First-principles data

According to r2SCAN+rVV10, triclinic C10H10N2O8S2Zn (P-1, No. 2) has a bulk-to-shear modulus ratio of 2.21, a longitudinal speed of sound of 4.14 km s⁻¹, a transverse sound velocity of 2.20 km s⁻¹, an average speed of sound of 2.45 km s⁻¹, a T_D of 339 K and a minimal lattice thermal conductivity (k_min) of 1.0 W m⁻¹ K⁻¹.
According to r²SCAN, a Zr–La defect pair (Zr_Hf–La_Hf) in ferroelectric orthorhombic HfO2 has a binding energy E_b (positive if bound) for (La_Hf–Zr_Hf)[0] formed from La_Hf[0] + Zr_Hf[0] of 0.00 eV and a binding energy E_b (positive if bound) for (La_Hf–Zr_Hf)[1-] formed from La_Hf[1-] + Zr_Hf[0] of 0.00 eV.
According to r²SCAN, B2 BeCu has a Cu 3d projected DOS at the Fermi level (states/eV per Cu atom) of 0.11.
At the r²SCAN level, rhombohedral CHfNZr(10-11) (R3m, No. 160) (outermost layer N, subsurface Hf and, on the other side, outermost layer Zr, subsurface C) shows a mean surface energy γ of 2.82 J/m² and an average isotropic surface stress (positive = tensile) of -0.3 N/m.
According to GGA-PBEsol, BeCdSn2P4 (I-4) (remark: doubtful) has a conduction-band effective mass of 0.12 m_0.
At the the RPA on formation and cohesion (on r2SCAN's orbitals) level, AuBe5-type Ni5Zr (remark: from hcp Zr) shows a RPA formation energy of -0.284 eV per atom. Experimentally, it has a formation enthalpy of -209.9 kJ/mol (powder, calorimetry).
At the r²SCAN level, Cs2Te3 (Immm) shows a directional harmonic mean hole mass ⟨1/m_h*⟩⁻¹ of 1.409 m_0.
According to r2SCAN+D3(BJ), RuCuF6 (P-31c) has a theoretical E_gap of 0.00 eV.
At the r²SCAN level, monoclinic AgS8Ti4 (C2/m, No. 12) shows an elastic modulus c11 of 144 GPa, an elastic modulus c12 of 36.2 GPa, an elastic modulus c13 of 18.7 GPa, an elastic modulus c22 of 143 GPa, an elastic modulus c23 of 19.0 GPa and an elastic modulus c33 of 47.6 GPa.
According to HISS, orthorhombic Cd5Se2Te3(1 0 0) (Imm2, No. 44) (9.0 Å thick film) has a theoretical E_gap of 2.48 eV. Measurements on bulk CdSe0.4Te0.6 (alloy) find a band gap of 1.32 eV (minimum of gap versus composition).
According to r²SCAN, trigonal AgF6KTe (P3, No. 143) has a m_h* (ab plane) of 14 m_0 and an effective mass of holes in the c direction of 10 m_0.
According to HSE, KNbB2O6 (Pmn21) has a theoretical minimum direct band gap of 5.15 eV and a theoretical SOC-corrected band gap of 4.91 eV.
At the r²SCAN level, monoclinic Au4La3Sn2 (C2/m, No. 12) shows an absorption cross section per unit volume of a small sphere in water from 400 to 700 nm of 19 μm²/μm³ and an absorption cross section per unit volume of a small sphere in water from 700 to 1350 nm of 5.3 μm²/μm³.
At the PBEsol+D3(BJ) level, tetragonal Ga2GeN4Zn (I-42m, No. 121) (same cell size and shape as ZnAl2GeN4) shows a theoretical E_g (direct) of 1.994 eV. Measurements on unstrained Ga2GeN4Zn (alloy, P63mc) find a band gap of 3.02 eV.
According to r2SCAN+rVV10, monoclinic Br3NPu2 (C2/m, No. 12) has an energy above the ground-state hull of 0.0 meV/atom, a cohesive energy E_c of 4.65 eV per atom, a mass density of 7.88 g/cm^3 and a formation energy E_f calculated with spin–orbit coupling (SOC) of -1.851 eV per atom.
At the r²SCAN level, tetragonal Ge2W(1 0 1) (I4/mmm, No. 139) shows a vacuum work function of 4.93 eV.
At the r²SCAN level, monoclinic BaO9S3 (P2_1, No. 4) (remark: signs depend on the cell's orientation) shows a piezoelectric coefficient d14 of 1.0 pC/N, a piezoelectric coefficient d16 of -3.1 pC/N, a piezoelectric coefficient d21 of 1.3 pC/N, a piezoelectric coefficient d22 of 0.3 pC/N, a piezoelectric coefficient d23 of 1.5 pC/N and a piezoelectric coefficient d25 of -2.5 pC/N.
According to r2SCAN shifted to the HSE06 gap + SOC, monoclinic Ba2BiGaO (P2_1/m, No. 11) has a n at 589 nm along the indicatrix axis 8° from the crystallographic c axis of 3.03, an index of refraction at 589 nm approximately perpendicular to the bc-plane of 3.08 and an index of refraction along b at a wavelength of 589 nm of 4.02.
At the HSE level, tetragonal Ag2MgSiTe4 (I-42m, No. 121) (-1% (100) biaxial strain) shows a theoretical E_gap of 1.40 eV.
At the r²SCAN level, monoclinic Na2O7U2 (C2/m, No. 12) shows an elastic modulus c46 of -9.4 GPa.
According to HSEsol, tellurobismuthite (Bi2Te3) has a formation energy per atom of -0.25 eV per atom. When it is measured, the formation enthalpy is -79.21 kJ/mol (powder, 298 K, EMF of concentration cells).
At the r²SCAN level, Pb2OsO6 (P21/c) shows an EFG V_zz (Pb) of 17.6 ×10²¹ V/m².
According to r2SCAN+rVV10, trigonal Bi2S5Sr2 (P-3m1, No. 164) has a Bi quadrupolar coupling constant C_Q (absolute value) of 62.4 MHz and a highest Bi NQR frequency of 10.4 MHz.
At the r2SCAN+U level, Ti3WO9 (C2) shows a theoretical minimum direct band gap of 2.63 eV.
At the rVV10 level, monoclinic C16H8F2N2Te2 (P2_1/c, No. 14) shows a mass density of 2.380 g/cm^3, a ⟨d_NN⟩ of 1.270 angstrom, a lattice constant a of 8.387 angstrom, a unit-cell edge length b of 6.000 angstrom, a c-axis length of 14.93 angstrom and a β angle of the conventional unit cell of 104.4 degrees.
At the r²SCAN level, orthorhombic AuGaSr2 (Amm2, No. 38) shows a modulus of elasticity in shear of 12.4 GPa, a modulus of elasticity in tension of 33.2 GPa, a Poisson's ratio ν of 0.34, a mass density of 6.04 g/cm^3, a K of 34.5 GPa and a universal anisotropy of 1.2.
According to r2SCAN+rVV10, C13H9ClCu2N4 (P-1) has a H 1s PDOS per atom integrated over occupied states of 0.6, a band center ε_1s − E_VBM of occupied H states of -7.00 eV, a Cl 3p PDOS per atom integrated over occupied states of 5.7 and a band center ε_3p − E_VBM of occupied Cl states of -3.23 eV.
At the r2SCAN+rVV10 level, monoclinic NpS4ScTl2 (P2/m, No. 10) shows an average atomic basin volume of thallium from Bader analysis of 29.0 Å^3, an average atomic basin volume of scandium from Bader analysis of 10.6 Å^3, an average atomic basin volume of neptunium from Bader analysis of 20.4 Å^3 and an average atomic basin volume of sulfur from Bader analysis of 27.7 Å^3.
According to r2SCAN+rVV10, monoclinic Bi2La4PSb (P2/m, No. 10) has a modulus of elasticity in shear of 34.3 GPa, a modulus of elasticity in tension of 86.2 GPa, a Poisson's ratio ν of 0.26, a mass density of 6.94 g/cm^3, a K of 59.1 GPa and a universal anisotropy of 1.3.
At the HSE level, orthorhombic Pb3STe2 (Immm, No. 71) (+3% (010) biaxial strain) shows a lattice constant a of 4.590 angstrom, a unit-cell edge length b of 6.344 angstrom, a c-axis length of 13.85 angstrom, a mass density of 7.483 g/cm^3, a ⟨d_NN⟩ of 3.137 angstrom and a shortest Pb–neighbor distance in the first coordination shell of 3.093 angstrom.
At the GGA-PBEsol level, cubic CoMo3 (Pm-3n, No. 223) (same cell size and shape as Mo3Al) (remark: without LO-TO splitting) shows a highest Γ-point phonon frequency of 266 cm-1.
According to r²SCAN, orthorhombic Au3LaSr2 (Cmmm, No. 65) has an ε_2^inter(3 eV) of 3.8 and an ε_2^inter(5 eV) of 5.9.